Computed values

formula; space group; system; measured; functional; remark; result
LaPdAgAl2; P4/nmm; -; -; r²SCAN; -; "plasma frequency 4.42 eV; r.m.s. Fermi speed 4.96 ×10⁵ m/s; ρλ 13.4 ×10⁻¹⁶ Ω m²; minimum plasma frequency 3.31 eV; largest principal plasma frequency 4.88 eV; product of resistivity and electron mean free path along the most favourable axis 10.8 ×10⁻¹⁶ Ω m²"
hexagonal ScRuSi; -; -; -; r²SCAN; -; "modulus of rigidity 109 GPa; Young modulus 269 GPa; Poisson ratio (ν) 0.24; density 6.28 g/cc; bulk modulus B 168 GPa; universal anisotropic index 0.21"
CuVO₄; Imma; -; -; r2SCAN+SOC; The undoped crystal's own electrons and holes change the coefficient by 10 μV/K or more up to 10¹⁹ per cm³ at 600 K and up to 10²⁰ at 900 K, and the second set's often at heavier doping and lower temperature too. Those values hang on the gap, and on giving electrons and holes the same relaxation time. r2SCAN usually makes a gap too narrow. HSE06 gives these bands a gap of 1.88 eV; "intrinsic thermopower at 300 K with a scattering rate proportional to the density of states 606 uV/K; intrinsic thermopower at 600 K with a scattering rate proportional to the density of states 282 uV/K; intrinsic thermopower at 900 K with a scattering rate proportional to the density of states 177 uV/K"
AgSnF₆; P-1; -; -; PBEsol; -; bulk elastic modulus 15 GPa
Er₂CuGe₄O₁₂; P-1; -; -; r2SCAN and HSE06; -; highest infrared-active longitudinal optical mode frequency 910 1/cm
PdGaCrO₆; P4₂nm; for T = 600 K; -; r²SCAN; -; "median mean free path of heat-carrying phonons 27 nm; thermal-conductivity-weighted median phonon group velocity 4.3 km/s; median phonon scattering time for heat-carrying modes 6.0 ps"
Sr₃Te₂Se; P-3m1; -; -; HSE06; -; theoretical bandgap 2.5 eV
V2O5; C2/m; electrons; -; HSE06+SOC; -; "peak τ-scaled power factor σS²/τ at 300 K 8.6 ×10¹⁰ W/(m K² s); peak τ-scaled power factor σS²/τ at 600 K 17 ×10¹⁰ W/(m K² s); peak τ-scaled power factor σS²/τ at 900 K 20 ×10¹⁰ W/(m K² s)"
eta-manganese(II) nitride; -; under biaxial strain of +3% in the (001) plane, other dimensions fixed; -; r2SCAN+rVV10; -; net magnetization 0.0 μB/atom
Cd₄ZnSe₅; R3m; -; -; r2SCAN+rVV10 and r2SCAN; -; "maximum longitudinal piezoelectric modulus e 0.21 C/m2; maximum longitudinal piezoelectric coefficient d_33* 4.6 pC/N; maximum shear piezoelectric coefficient d 8.2 pC/N; magnitude of the hydrostatic piezoelectric coefficient d_h 0.5 pC/N; maximum longitudinal g coefficient 50.9 mV m/N; square of the maximum thickness-mode electromechanical coupling factor 0.6 %"
a-O-Hf-Si-N (18.2 at.% Hf, 18.2 at.% Si and 18.2 at.% N, balance O); -; point defect Fᵢ; -; HSE06; "this method missed its lab check in oxides; a learned potential made the glass; only 3 of 6 sites gave a value"; standard deviation of the site distribution of vertical levels for the 0 to -1 transition, referenced to the valence band top 0.29 eV
C₁₈H₁₅AgN₄O₄; P-1; -; -; r2SCAN+rVV10; -; "mean net atomic charge of Ag from Bader analysis 0.62 e; mean net atomic charge of C from Bader analysis 0.43 e; mean net atomic charge of O from Bader analysis -1.26 e; mean net atomic charge of N from Bader analysis -1.32 e; mean net atomic charge of H from Bader analysis 0.13 e"
AuAl₅S₈; F-43m; for T = 600 K; -; r²SCAN; -; "cubic anharmonic force as a percentage of the harmonic force at classical thermal displacements 23; percentage contribution of four-phonon processes to the scattering of heat-carrying phonons 17; Wigner coherence term as a percentage of total κ_L 38"
La6RhSe3S2; C2/m; -; -; r2SCAN+rVV10; -; "modulus of rigidity 34.7 GPa; Young modulus 90.3 GPa; Poisson ratio (ν) 0.30; density 6.34 g/cc; bulk modulus B 75.4 GPa; universal anisotropic index 0.94"
InN(10-10) [P6₃mc] deposited on CaSnO₃(010) [Pnma]; -; -; -; r2SCAN+rVV10; -; "work per unit area to separate the interface into two free surfaces 1.46 J/m2; shortest distance across the interface 2.15 Å; interface dipole potential 0.142 eV"
PbSe3; P21/m; holes; -; r2SCAN+SOC; The undoped crystal's own electrons and holes change the coefficient by 10 μV/K or more up to 10¹⁸ per cm³ at 300 K, up to 10¹⁹ at 600 K and up to 10²⁰ at 900 K, and the second set's often at heavier doping and lower temperature too. Those values hang on the gap, and on giving electrons and holes the same relaxation time. r2SCAN usually makes a gap too narrow. HSE06 gives these bands a gap of 0.39 eV; "Seebeck coefficient (1e+18 cm⁻³ doping, 600 K) 121 uV/K; Seebeck coefficient (1e+19 cm⁻³ doping, 600 K) 285 uV/K; Seebeck coefficient (1e+20 cm⁻³ doping, 600 K) 236 uV/K; Seebeck coefficient (1e+21 cm⁻³ doping, 600 K) 78 uV/K"
a-Ge₀.₂As₀.₁₃Te₀.₆₇; -; -; -; r²SCAN; a learned potential made the glass; static relative permittivity ε_r 23.424
La₃ZnCd₂; P4/mmm; -; -; PET-MAD-S 1.6 (machine-learned potential); -; "elastic stiffness c44 21.05 GPa; Voigt-Reuss-Hill Poisson ratio ν_VRH 0.397; polycrystalline longitudinal sound velocity 2.933 km/s; transverse sound velocity v_t of the polycrystalline aggregate 1.211 km/s; Θ_D (elastic) 133.2 K"
CuSc₅Se₈; F-43m; -; -; r²SCAN; -; "vibrational contribution to the free energy at 50 K 29 meV per atom; vibrational contribution to the free energy at 100 K 25 meV per atom; vibrational contribution to the free energy at 200 K 5 meV per atom; vibrational contribution to the free energy at 298 K -27 meV per atom; vibrational contribution to the free energy at 600 K -166 meV per atom; vibrational contribution to the free energy at 1000 K -409 meV per atom"
NaH(100) [Fm-3m] deposited on Ge(111) [Fd-3m]; -; -; -; r2SCAN+rVV10; -; "work per unit area to separate the interface into two free surfaces 0.875 J/m2; shortest distance across the interface 1.61 Å; interface dipole potential -2.03 eV"
PdAuZn₂; Fm-3m; -; -; r²SCAN; -; "minimum Au–Zn interatomic distance 2.67 Å; minimum Pd–Zn interatomic distance 2.67 Å"
SrMgSn₂Al; I-4m2; -; -; r2SCAN+SOC; -; mean atomic volume 27 Å³/atom
Ru₂NbIn; Fm-3m; (100) face, outermost layer half a layer of Ru, subsurface NbIn; -; r²SCAN; -; γ_surf 2.5 J/m2
MgZn3S4; P3m1; -; Zn0.75Mg0.25S (alloy, P63mc): band gap 3.95 eV (film, 300 K, optical transmission); revM11; -; theoretical E_g^dir 8.469 eV